Crystal	Space group	experimental value	Method	Remark	Result
SnTiO4	I41md, No. 109	-	r²SCAN	without LO-TO splitting	top optical phonon 779 cm⁻¹
Y3PSe2	Immm, No. 71	-	r²SCAN	-	daylight through a 10 nm film 81 %; width of hyperbolic range 0.00 eV; mean interband ε2 from 800 to 2500 nm 8.5
Ag2RbTeCl8	P-1, No. 2	-	r²SCAN+rVV10	-	hole mass (at 5° from [1−1−1]) 0.35 m_e; hole mass (at 19° from [11−1]) 5.5 m_e; hole mass (at 23° from [1−11]) 15 m_e
MnK2Se2	Ibam, No. 72	-	Boltzmann equation in r²SCAN	without scattering by spins	ratio of the lattice thermal conductivity in r2SCAN at 300 K in the best direction to that in the worst 2.28; lattice thermal conductivity in r2SCAN at 300 K in the worst direction 0.76 W/(m K); mean lattice thermal conductivity at 300 K by the Boltzmann equation in r2SCAN 1.20 W/(m K)
PrPt2(110) on an YF3(010) substrate	-	-	r²SCAN+rVV10	-	shortest distance across 2.40 Å; interface dipole -0.771 eV
MgTe	P42/mnm, No. 136	-	PET-MAD-S 1.6+D3(BJ) (machine-learned potential)	doubtful: the cell is unstable against strain in DFT	bulk modulus 34 GPa
Al7Pt3	Im-3m, No. 229	-	r²SCAN	-	calculated band gap with spin-orbit coupling 0.00 eV
CrPTeS3	C2/m, No. 12	-	r²SCAN+rVV10	-	energy above hull 70 meV/atom; cohesive energy 3.65 eV/atom; density 3.65 g/cm³; formation energy with spin-orbit coupling -0.480 eV/atom
Zn4Cu4Zr	I4/mmm, No. 139	-	r²SCAN	-	quadrupole coupling size (Cu) 11.3 MHz; highest NQR line (Cu) 5.88 MHz; field gradient Vzz (Zn) 1.96 ×10²¹ V/m²; field gradient's asymmetry (Zn) 0.88; quadrupole coupling size (Zn) 5.78 MHz; highest NQR line (Zn) 1.56 MHz
W(110) on Ti-ended Ti3SiC2(0001) (312 MAX structure)	-	-	r²SCAN+rVV10	-	work of separation 5.16 J/m²; work of adhesion (at most twice the metal's surface energy) 5.16 J/m²; contact angle 71 degrees; spacing 2.45 Å
EuAuAl6	P4/mmm	-	r²SCAN	-	states at Fermi level with spin-orbit coupling 0.27 per eV per atom
SrSnO3	C2221	SrSnO3 (Pnma): volume = 13.13 Å³/atom (diffraction)	r²SCAN	-	volume 14 Å³ per atom